| formula | space group | observed | method | remark | result |
|---|---|---|---|---|---|
| ordered SrInP<sub>0.5</sub>As<sub>0.5</sub> | P-6m2 | - | PBEsol | doubtful: the cell is unstable against strain in DFT | elastic constant C<sub>11</sub> 39.84 GPa; elastic constant C<sub>12</sub> 62.17 GPa; elastic constant C<sub>13</sub> 24.99 GPa; elastic constant C<sub>33</sub> 43.33 GPa; elastic constant C<sub>44</sub> 15.77 GPa |
| Ta<sub>3</sub>Sb<sub>2</sub> | R-3m | - | MACE-MPA-0 (machine-learned potential) | - | elastic constant C<sub>11</sub> 193.5 GPa; elastic constant C<sub>12</sub> 136.8 GPa; elastic constant C<sub>13</sub> 84.03 GPa; elastic constant C<sub>33</sub> 158.9 GPa; elastic constant C<sub>44</sub> 8.60 GPa |
| AuAg<sub>2</sub>Zn | I-4m2 | - | PET-OMat-S (machine-learned potential) | - | elastic constant C<sub>11</sub> 98.93 GPa; elastic constant C<sub>12</sub> 101.8 GPa; elastic constant C<sub>13</sub> 92.48 GPa; elastic constant C<sub>33</sub> 112.3 GPa; elastic constant C<sub>44</sub> 29.94 GPa |
| A15 Cr<sub>3</sub>Si | - | C11 415.5 GPa (single crystal, ultrasonic wave speeds), C12 98.7 GPa, C44 128.7 GPa (single crystal, ultrasonic wave speeds) | r2SCANh | in the listed cell's axes, as a mean over any domains of the calculated R-3c structure | elastic constant C<sub>11</sub> 188 GPa; elastic constant C<sub>12</sub> 57.2 GPa; elastic constant C<sub>13</sub> 57.2 GPa; elastic constant C<sub>33</sub> 188 GPa; elastic constant C<sub>44</sub> 89.2 GPa; elastic constant C<sub>66</sub> 89.2 GPa |